Simulation summary

| Compound | Space group | Case | Method | Remark | Result | lab value |
|---|---|---|---|---|---|---|
| MgPt5 | Cmmm, No. 65 | uniaxial strain ∥ [100]: +0.75% | PBEsol | - | DOS near E_F (about ±0.2 eV) 0.791 states/eV per atom; strain energy E_s 0.460 meV/atom; σ (uniaxial, tension positive) 1.458 GPa | - |
| Sn5Te7 | P-3m1, No. 164 | - | r²SCAN+rVV10 | - | elastic modulus c11 60.1 GPa; elastic modulus c12 28.6 GPa; elastic modulus c13 24.8 GPa; elastic modulus c33 37.2 GPa; elastic modulus c14 3.9 GPa | - |
| LaRu2Zn3 | P6/mmm | - | r²SCAN | - | real part ε_1 of the complex permittivity for 633 nm light -13; Im(ε) at 633 nm 20 | - |
| rhodochrosite (manganous carbonate) | R-3c, No. 167 | - | r²SCAN+U | - | bandgap pressure coefficient α_P -37.1 meV/GPa; calculated derivative of the band gap with respect to ln V 3.90 eV; calculated hydrostatic deformation potential of the lowest direct gap (dE/d ln V) 5.70 eV; logarithmic volume derivative of the magnetic moment 0.08; bulk modulus B 105 GPa | bulk modulus = 107 GPa (calcite structure, powder, 300 K, high-pressure energy-dispersive XRD) |
| CsCl-type rubidium iodide | - | - | HSE06 | - | calculated VBM–CBM gap 4.50 eV | RbI (rocksalt, Fm-3m): band gap = 6.1 eV |
| HfZnNi | I4mm | - | r²SCAN | - | ρ_calc 11.15 g cm⁻³; average nearest-neighbor distance 2.632 Å; lattice constant a 3.236 Å; length of lattice vector c 8.604 Å; Zn-site bond length averaged over the 10 nearest neighbours 2.733 Å | - |
| Sr3HgPtO6 | R-3c, No. 167 | - | r²SCAN + SOC | - | bandgap (r2SCAN, SOC included) 1.41 eV | - |
| La3ScO6 | R-3, No. 148 | interstitial sulfur | r²SCAN, against HSE06's band edges | - | donor ionization energy 3.71 eV; acceptor transition level relative to the valence band maximum 3.14 eV; energy separation between the deepest defect level and the nearest band edge 2.50 eV | - |
| Pt2B | P63/mmc | - | LDA | - | DOS near E_F (about ±0.2 eV) 0.577 states/eV per atom | - |
| Ba2SnO4(001) [I4/mmm]/Cu2O(110) [Pn-3m] | - | - | r²SCAN+rVV10 | - | minimum distance across the interface d_min 1.79 Å | - |
| Nb2RhPt6 | C2/m, No. 12 | - | r²SCAN | - | formation enthalpy -0.61 eV/atom | - |
| BaLaCu2Si2 | P-3m1 | - | r²SCAN | - | mean atoms-in-molecules (AIM) basin volume for Ba 27.9 Å^3; mean atoms-in-molecules (AIM) basin volume for La 22.3 Å^3; mean atoms-in-molecules (AIM) basin volume for Cu 19.2 Å^3; mean atoms-in-molecules (AIM) basin volume for Si 25.8 Å^3 | - |
| MoS2(0001) [P6_3/mmc]/MoSe2(0001) [P6_3/mmc], lattice match 2 | - | - | r²SCAN+rVV10 with HSE06 band edges | - | hole barrier from MoS2 into MoSe2 -0.433 eV; electron barrier from MoSe2 into MoS2 -0.388 eV | - |
| nickel monosilicide | Pmmn, No. 59 | - | r²SCAN | - | Ni 3d PDOS at E_F (states/eV/Ni atom) 0.26; Si 3p PDOS at E_F (states/eV/Si atom) 0.16 | - |
| Zr3PbC2 | P63/mmc | no spin | r²SCAN | - | volume 16.8 Å³ per atom | - |
| YScGa4 | F-43m | - | r²SCAN | - | volume 18.3 Å³ per atom | - |
| C12H20 | P-1, No. 2 | - | r²SCAN+rVV10 | - | volume 7.2 Å³ per atom | volume = 7.64 Å³/atom (150 K, diffraction) |
| chalcopyrite magnesium germanium diphosphide | - | uniaxial strain ∥ [001]: +1.6% | PBEsol | - | static ε_r 12.1 | - |
| Ba8In2Sn | Immm, No. 71 | - | r²SCAN | - | N(E_F) with SOC 0.46 per eV per atom | - |
| C5H11Cl2O3V | P-1, No. 2 | - | r²SCAN+rVV10 | - | hole mass m_h at 18 degrees from [11−1] 12 m₀; hole mass m_h at 4 degrees from [1−11] 15 m₀; hole mass m_h at 16 degrees from [011] 39 m₀ | - |
| Ti3Sn | Pm-3m, No. 221 | - | PBEsol+SOC | - | frequency of the lowest Γ-point optical mode (negative values denote imaginary frequencies) 166.1 cm^-1 | - |
| nickel(IV) oxide | R-3m, No. 166 | - | r²SCAN | - | formation enthalpy -0.89 eV/atom | - |
| Sc3Au11 | Immm | - | r²SCAN | - | volume 19.0 Å³ per atom | - |
| melt-quenched amorphous Si0.81La0.19O1.482N0.282 | - | - | r²SCAN+rVV10 | a learned potential made the glass | minimum thermal conductivity κ_min at 300 K from the Cahill model 0.99 W/mK; high-temperature minimum thermal conductivity (Cahill model) 1.1 W/mK; compressional wave velocity 5.42 km s⁻¹; transverse sound velocity 3.15 km s⁻¹ | - |